First-principles data

* BaRh$_2$O$_6$ (P$\bar{3}$1m), same cell size and shape as CaRh$_2$O$_6$: PBEsol+DMFT electronic specific heat coefficient 11.160 mJ/(mol K²)
* TiPd$_3$Be$_2$ (P4/mmm): DFT (r2SCAN) distance to the convex hull 0.0 meV/atom, cohesive energy E$_c$ 4.69 eV atom⁻¹, DOS at E$_F$ 0.28 per eV per atom, unenhanced Sommerfeld coefficient γ 4.02 mJ/(mol K²), crystal density 8.52 g/cm^3
* Fe3Ir13 (Amm2): PBEsol+DMFT electronic specific heat coefficient 90.67 mJ/(mol K²)
* LaIr$_4$B$_4$ (P4$_2$/n): DFT (r2SCAN) distance to the convex hull 10 meV/atom, cohesive energy E$_c$ 6.99 eV atom⁻¹, DOS at E$_F$ 0.25 per eV per atom, unenhanced Sommerfeld coefficient γ 5.22 mJ/(mol K²), crystal density 13.39 g/cm^3, formation energy per atom including spin-orbit coupling -0.624 eV atom⁻¹
* AgCu$_2$Al (P4/mmm): DFT-PBEsol min. optical phonon freq. at Γ (imag. as negative) 88.20 cm-1, mean coefficient of linear thermal expansion at T = 300 K 16.10 ppm/K, macroscopic Grüneisen parameter at 300 K 2.263, C$_p$(300 K) 98.08 J/(mol K), third-law entropy at 298.15 K 138.56 J/(mol K)
* Hf$_3$Ru$_5$B$_2$ (P4/mbm): DFT (r2SCAN) distance to the convex hull 0.0 meV/atom, cohesive energy E$_c$ 7.03 eV atom⁻¹, DOS at E$_F$ 0.59 per eV per atom, unenhanced Sommerfeld coefficient γ 13.8 mJ/(mol K²), crystal density 12.7 g/cm^3, formation energy per atom including spin-orbit coupling -0.735 eV atom⁻¹
* CaF2 (Fm-3m), started as Immm: DFT (r2SCAN) min. optical phonon freq. at Γ (imag. as negative) 272.7 cm-1, mean coefficient of linear thermal expansion at T = 300 K 16.42 ppm/K, macroscopic Grüneisen parameter at 300 K 1.683, C$_p$(300 K) 66.63 J/(mol K), third-law entropy at 298.15 K 66.51 J/(mol K); vs measured: linear thermal expansion coefficient = 20 10⁻⁶/K (polycrystal, hot-pressed), Grüneisen parameter = 1.83 (298 K), heat capacity = 68.7 J/(mol K), standard entropy = 68.87 J/(mol K) (fluorite, 298.15 K)
* Li$_8$SrCd$_4$ (I4/mmm): DFT (r2SCAN) distance to the convex hull 14 meV/atom, cohesive energy E$_c$ 1.63 eV atom⁻¹, DOS at E$_F$ 0.44 per eV per atom, unenhanced Sommerfeld coefficient γ 13.4 mJ/(mol K²), crystal density 3.48 g/cm^3
* Bi-alloyed CuSn (Bi site fraction 2/10 on the Sn sublattice): DFT (r2SCAN) volume change on formation from the elements -6.04 %, heat of formation -0.0037 eV/atom, signed distance to the convex hull of competing phases (negative if stable) 0.0377 eV/atom
* CaPdAlSi$_2$ (I$\bar{4}$m2): DFT (r2SCAN) distance to the convex hull 0.0 meV/atom, cohesive energy E$_c$ 4.48 eV atom⁻¹, DOS at E$_F$ 0.21 per eV per atom, unenhanced Sommerfeld coefficient γ 2.50 mJ/(mol K²), crystal density 4.35 g/cm^3
* double perovskite Sr$_2$CaTeO$_6$: DFT (r2SCAN) vibrational entropy at 50 K 16 J/(mol K), vibrational entropy at 100 K 59 J/(mol K), vibrational entropy at 200 K 147 J/(mol K), vibrational entropy at 298 K 219 J/(mol K), vibrational entropy at 600 K 371 J/(mol K), vibrational entropy at 1000 K 494 J/(mol K)
* TiCu5Au6 (Immm): DFT (r2SCAN) distance to the convex hull 45 meV/atom, cohesive energy E$_c$ 3.84 eV atom⁻¹, DOS at E$_F$ 0.40 per eV per atom, unenhanced Sommerfeld coefficient γ 11.3 mJ/(mol K²), crystal density 14.38 g/cm^3, formation energy per atom including spin-orbit coupling -0.134 eV atom⁻¹